DFT results

Calculations on GdTiGe in I4/mmm, No. 139 (-3% biaxial strain in the (001) plane, other dimensions held) with PET-OMat-S (machine-learned potential) yield an elastic strain energy of 20.94 meV atom⁻¹ and an average of the two in-plane principal stresses (tension taken as positive) of -5.441 GPa. Calculations on Ti2SiP in P63/mmc, No. 194 with r2SCAN meta-GGA yield a cell volume per atom of 16.0 Å3/atom. Calculations on Na5AuAs2 in P63/mmc, No. 194 with r²SCAN+rVV10 yield a calculated min. direct gap of 0.80 eV. Calculations on GaAs grown at 700 °C with anion share 0.5, incorporating 32% AlAs and 10^17.4 beryllium atoms per cm³ with r²SCAN (remark: in holes, at the solubility limit) yield a log₁₀ of the upper limit on doping in cm⁻³ of 20.12. With r2SCAN meta-GGA, we obtain for CrMoN3 in P4/nmm, No. 129 a maximum local magnetic moment of 2.18 Bohr magnetons, a saturation magnetisation μ_0M_s of 0.00 T, a magnitude of the spin polarization at the Fermi level of 0.0 % and an energy change from FM to the most stable non-FM ordering of -94.6 meV per magnetic atom. With DFT (PBEsol), we obtain for ScAlN2 in P-4m2 a harmonic mean of the directional hole effective masses of 1.856 mₑ, a VRH shear modulus G of 58.03 GPa, a VRH Young's modulus of 156.2 GPa, a second-order elastic constant C11 of 295.3 GPa and a second-order elastic constant C12 of 65.91 GPa. Calculations on MnBr2 in I-42d, No. 122 with r²SCAN+U+rVV10 yield a cell volume per atom of 30.8 Å3/atom. With r2SCAN meta-GGA, we obtain for HfIr6Ga in Fm-3m, No. 225 a density ρ of 19.65 g/cm^3, an energy above the lowest-energy combination of other phases of 130 meV atom⁻¹, an atomisation energy per atom of 6.90 eV per atom and a N(EF) of 1.06 per eV per atom. Calculations on Li2CaSiSe4 in I-4, No. 82 with r²SCAN+rVV10 yield a density ρ of 3.22 g/cm^3, an energy above the lowest-energy combination of other phases of 100 meV atom⁻¹ and an atomisation energy per atom of 3.87 eV per atom. With DFT (PBEsol), we obtain for NaTiSe2 in R-3m a Drude plasma energy ħω_p along the c axis of 0.948 eV, a ρ0λ averaged over transport directions of 21.80 10⁻¹⁶ Ω m², an in-plane ρλ product of 15.20 10⁻¹⁶ Ω m² and a ρ0 × λ (∥ c) of 164.0 10⁻¹⁶ Ω m². With DFT (PBEsol), we obtain for ZrSiC2 in R3m a cell volume per atom of 13.1 Å3/atom. With r²SCAN+rVV10, we obtain for BaCdSnAs2 in Cmc21 a density ρ of 5.67 g/cm^3, an energy above the lowest-energy combination of other phases of 86 meV atom⁻¹ and an atomisation energy per atom of 3.28 eV per atom. With r²SCAN+U, we obtain for NaMnO2 in P4/mmm, No. 123 an E_f of -1.80 eV per atom. Calculations on KZn2InTe4 in Ama2, No. 40 with r2SCAN meta-GGA yield a cell volume per atom of 34.1 Å3/atom. Calculations on LiBa2InO4 in Fddd, No. 70 with DFT (PBE) yield a cell volume per atom of 17.8 Å3/atom. With PET-OMAD-S (machine-learned potential), we obtain for TaSe2 in P63/mmc (remark: doubtful: it includes the strain energy of another functional's geometry) an E_f of -0.83 eV per atom. Calculations on B1 RbH with PET-OMAD-S (machine-learned potential) yield a VRH shear modulus G of 9.06 GPa, a VRH Young's modulus of 22.69 GPa, a second-order elastic constant C11 of 30.85 GPa, a second-order elastic constant C12 of 7.51 GPa, a second-order elastic constant C44 of 7.63 GPa and a Poisson's ratio (Voigt–Reuss–Hill average) of 0.253. Calculations on TaVGe in P3m1, No. 156 with r2SCAN meta-GGA yield a lowest q = 0 optical phonon frequency ν_opt (minus sign if imaginary) of 123.0 1/cm. With r2SCAN meta-GGA, we obtain for Rb4Au2O in I4/mmm, No. 139 a density ρ of 4.82 g/cm^3 and an atomisation energy per atom of 2.43 eV per atom. With PET-OMAD-S (machine-learned potential), we obtain for BaAlGeH in P3m1, No. 156 a cell volume per atom of 20.8 Å3/atom. In the lab, it shows a volume of 21.32 Å³/atom (300 K, diffraction). With DD-RSH-CAM with spin-orbit coupling, we obtain for Rb2BaCaBr6 in Fm-3m, No. 225 a calculated bandgap energy of 6.98 eV. With DFT (PBEsol), we obtain for wurtzite ZnTe (at 4.5 GPa) a harmonic mean of the directional hole effective masses of 0.248 mₑ, a VRH shear modulus G of 23.40 GPa, a VRH Young's modulus of 63.17 GPa, a second-order elastic constant C11 of 103.7 GPa and a second-order elastic constant C12 of 57.70 GPa. When ZnTe (F-43m) at ambient pressure is measured, the hole mass is 0.6 m_e (300 K), the shear modulus is 23.5 GPa and the Young's modulus is 61.1 GPa. With r2SCAN meta-GGA, we obtain for Ba2FeO4 in P21/c a density ρ of 5.54 g/cm^3 and an atomisation energy per atom of 5.31 eV per atom. Calculations on Al substituting for Si in LaPd2Si2 in I4/mmm (under +1.5% of biaxial strain in the (001) plane, 25% Al) with WC yield a DOS within ~0.4 eV of EF of 0.612 states/eV per atom. With HSE06 hybrid DFT, we obtain for RbCu2I2Br in Cmcm, No. 63 a calculated min. direct gap of 3.48 eV. Calculations on Ni2ZrAl in Fm-3m, No. 225 with r2SCAN meta-GGA yield a density ρ of 6.95 g/cm^3, an atomisation energy per atom of 5.25 eV per atom and a N(EF) of 0.78 per eV per atom. Calculations on Li8Se3S in Pm-3m, No. 221 with DFT (PBEsol) yield a mean clamped-ion dielectric constant of 4.317, a κl,avg (300 K) of 7.088 W/mK, a directionally averaged lattice thermal conductivity at 300 K without isotope scattering of 7.463 W/mK, a n∞ (orientational average) of 2.078 and a birefringence (ne − no) of 0.000. Calculations on ScWTcOs in Pmma, No. 51 with r2SCAN meta-GGA yield a cell volume per atom of 15.8 Å3/atom. With r2SCAN meta-GGA, we obtain for MoVC in P3m1, No. 156 (on the lattice of TaVC) a bulk modulus B of 185 GPa. With r2SCAN meta-GGA, we obtain for LiNbIrIn in F-43m, No. 216 a density ρ of 10.65 g/cm^3, an energy above the lowest-energy combination of other phases of -49 meV atom⁻¹ and an atomisation energy per atom of 4.91 eV per atom. With r2SCAN meta-GGA, we obtain for tetragonal LiYO2 in I41/amd a STH binding energy of 0.45 eV and an ε_STH − ε_VBM of 1.50 eV. With r²SCAN+rVV10, we obtain for CsAlI4 in P63mc, No. 186 a magnetization M of 0.00 Bohr magnetons per atom.